DFT results

Compound, Symmetry, Case, Functional, Remark, Result, lab value
Co2NiSn, P4/mmm, -, MACE-MPA-0 (machine-learned potential), doubtful: it relaxed to a cell whose proportions differ from the given one's by over 8%, lowest optical phonon frequency at Γ (imaginary shown as negative) 102.2 cm⁻¹, -
rhombohedral In4 Mn1 S8 Sn1, R3m, calculated at 300 K, r2SCAN meta-GGA, -, median free path ℓ of the phonons that carry heat 52 nm; median group velocity of heat-carrying phonons 2.2 km/s; median heat-carrier lifetime 21 ps, -
ZnP2(001) on tetragonal HfO2(001), -, -, r2SCAN+rVV10 with HSE06 band edges, -, valence band offset Ev(ZnP2) − Ev(HfO2) 3.23 eV; conduction band offset Ec(ZnP2) − Ec(HfO2) -0.95 eV, -
tetragonal Sb1 Sc2, P4/nmm, 121Sb Mössbauer resonance, r2SCAN meta-GGA, -, antimony isomer shift referenced to InSb 2.06 mm/s; Sb quadrupole interaction eQV_zz 0.16 mm/s; principal component of the electric field gradient at the antimony site -0.37 ×10²¹ V/m²; antimony electric field gradient (EFG) asymmetry parameter 0.00, -
orthorhombic Ca1 O4 Ru1, Pbcn, -, r2SCAN meta-GGA, -, ratio of bulk modulus to shear modulus 3.89; vl 5.16 km/s; vt 2.26 km/s; average speed of sound 2.55 km/s; Debye characteristic temperature 322 K; minimum lattice thermal conductivity 0.97 W/m·K, -
monoclinic Co3 F4 O2, P2_1/c, calculated at 600 K, r2SCAN+U, -, frequency at which the normalised accumulated lattice thermal conductivity for 100 nm crystallites reaches 50% 97 cm⁻¹; frequency at which the normalised accumulated lattice thermal conductivity for 100 nm crystallites reaches 90% 234 cm⁻¹, -
rhombohedral Cl8 Co1 Mg3, R-3m, -, r2SCAN+U+rVV10, -, constant-volume specific heat capacity at 298 K 0.661 J/g·K, -
monoclinic La2 N1 Ru2 Sn2, C2/m, -, r2SCAN meta-GGA, -, principal component of the electric field gradient at the lanthanum site 8.91 ×10²¹ V/m²; lanthanum electric field gradient (EFG) asymmetry parameter 0.20; modulus of the lanthanum nuclear quadrupole coupling e²Qq/h 44.4 MHz; max. NQR freq. (La) 9.47 MHz; principal component of the electric field gradient at the ruthenium site 1.99 ×10²¹ V/m²; ruthenium electric field gradient (EFG) asymmetry parameter 0.21, -
C6H6ONBr, P21, -, r2SCAN+rVV10, -, average net Bader charge per C atom 0.27 e; average net Bader charge per H atom 0.16 e; average net Bader charge per O atom -1.19 e; average net Bader charge per N atom -1.31 e; average net Bader charge per Br atom -0.06 e, -
hexagonal Fe1 Ga1 S7 Sm3, P6_3, -, r2SCAN meta-GGA, 4f levels left out; 4f moments left out, ∂Eg/∂p -14.8 meV/GPa; calculated volume deformation potential of the band gap aV 0.96 eV; calculated logarithmic volume derivative of the minimum direct bandgap 0.28 eV; d(log moment)/d(log volume) 0.15; K 64.8 GPa, -
orthorhombic Ba4 In6 O13, Iba2, -, r2SCAN+rVV10, -, incompressibility 119 GPa, -
cubic Mn1 O1 Zr3, Pm-3m, -3% axial strain in the [110] direction, r2SCAN+rVV10, -, "near-Fermi-level density of states (DOS, window half-width ≈ 0.2 eV) 0.702 states/eV per atom; spin polarization ratio near the Fermi energy -29.89 %; maximum spin magnetic moment on a single atom 4.061 Bohr magnetons; strain-induced change in total energy 7.687 meV atom⁻¹; axial stress under uniaxial loading (tensile positive) -4.752 GPa", -
NbRh3, Pm-3m, "Pt substituting for Rh, 3.7% Pt", DFT (PBEsol), -, "near-Fermi-level density of states (DOS, window half-width ≈ 0.4 eV) 0.591 states/eV per atom", -
orthorhombic Ca1 Mg1 Sn1, Pnma, p-type conduction, r2SCAN+SOC, "The undoped crystal's own electrons and holes change the coefficient by 10 μV/K or more up to 10²⁰ per cm³ at 300 K, up to 10²⁰ at 600 K and up to 10²⁰ at 900 K, and the second set's often at heavier doping and lower temperature too. Those values, of which some even have their sign reversed, hang on the overlap, and on giving electrons and holes the same relaxation time. r2SCAN can close a real gap. HSE06 gives these bands no gap", Seebeck coefficient α for a doping density of 1e+18/cm³ at 300 K -34 μV K⁻¹; Seebeck coefficient α for a doping density of 1e+19/cm³ at 300 K -28 μV K⁻¹; Seebeck coefficient α for a doping density of 1e+20/cm³ at 300 K 40 μV K⁻¹; Seebeck coefficient α for a doping density of 1e+21/cm³ at 300 K 25 μV K⁻¹, -
orthorhombic Ge1 Te4 Zr1, Cmc2_1, "O_{Te} center, 4a (0, 0.22, 0.42), allowed μi giving the lowest defect ΔHf", r2SCAN+rVV10 with HSE06 band edges, -, defect formation energy at the valence band maximum (q = 0) 1.69 eV, -
tetragonal In9 La2 Mg1, P4/mmm, -, r2SCAN meta-GGA, -, real part ε1 of the complex permittivity for 633 nm light -26; imaginary dielectric function ε2(633 nm) 23, -
PtTeSe on Mo0.25W0.75S2, -, -, r2SCAN+rVV10 with HSE06 band edges, this method failed a lab check: barrier for holes, valence band offset Ev(Mo0.25W0.75S2) − Ev(PtTeSe) -0.331 eV, -
ScS, P63/mmc, no spin, r2SCAN meta-GGA, -, average volume per atom 18.0 Å^3/atom, ScS (Fm-3m): volume 17.23 Å³/atom (diffraction)
CaAl2O4-II, -, -, r2SCAN meta-GGA, -, electron polaron coupling constant α 2.60; electron polaron stabilization energy 161 meV; conduction-band polaron mass 0.73 mₑ; average energy of the polar longitudinal-optic modes 60 meV, -
tetragonal La1 Pt1 Sn3, I4mm, -, r2SCAN+SOC, -, average volume per atom 25.8 Å^3/atom, -
Fr2NiCrS4, P-1, -, r2SCAN+rVV10, -, hull distance 36 meV atom⁻¹; density 4.81 g/cc; formation energy with SOC -1.009 eV/atom, -
SmPt4B, P6/mmm, -, r2SCAN meta-GGA, 4f moments left out, net spin moment 0.00 Bohr magnetons per atom, -
La3Ru2Ge4, C2/m, -, r2SCAN meta-GGA, -, number of electrons in occupied 5d states per La atom 2.1; band center ε_5d − EF of occupied La states -2.35 eV; number of electrons in occupied 4f states per La atom 0.2; band center ε_4f − EF of occupied La states -1.61 eV; number of electrons in occupied 4d states per Ru atom 7.4; band center ε_4d − EF of occupied Ru states -2.22 eV, -
trigonal Ag4 Cu1 Ga7, P-3m1, -, r2SCAN meta-GGA, -, real part ε1 of the complex permittivity for 633 nm light -27; imaginary dielectric function ε2(633 nm) 22, -
orthorhombic Ca1 O5 Se2, Pbcn, calculated at 300 K, r2SCAN meta-GGA, -, phonon frequency below which 90% of the heat is carried 256 cm⁻¹, -
Ti, Im-3m, -, DFT (PBEsol), -, "near-Fermi-level density of states (DOS, window half-width ≈ 0.4 eV) 2.180 states/eV per atom", -
monoclinic Mg2 O4 Zr1(0 1 0) surface, C2/m, 8.3 Å thick, optB86b-vdW, -, surface ionisation energy 4.54 eV, -
rhombohedral Al1 Co1 Cu5(11-20) surface, R3m, 5.1 Å thick, r2SCAN meta-GGA, doubtful, "near-Fermi-level density of states (DOS, window half-width ≈ 0.2 eV) 0.395 states/eV per atom", -
monoclinic Cs1 H5 K2 Na2, C2/m, -, PET-MAD-S 1.6 (machine-learned potential), -, average volume per atom 21.5 Å^3/atom, -
tetragonal Hg1 Mg1 Te2, I-42d, -, r2SCAN+rVV10, -, ab-plane hole mass 0.71 mₑ; hole effective mass along c 0.71 mₑ, -
monoclinic Cs1 Hf3 N5 Zr1, Pm, -, r2SCAN+rVV10, -, average volume per atom 18.2 Å^3/atom, -
monoclinic Au2 Na3 Rb1 Sb2, Pm, -, r2SCAN+rVV10 shifted to the HSE06 gap, -, static refractive index n(0) 3.31; high-frequency dielectric constant 10.9; refractive index at 589 nm 3.88; Δn (long-wavelength limit) 1.203; birefringence at 589 nm 2.574; direct absorption edge (α = 1 μm⁻¹) 1.22 eV, -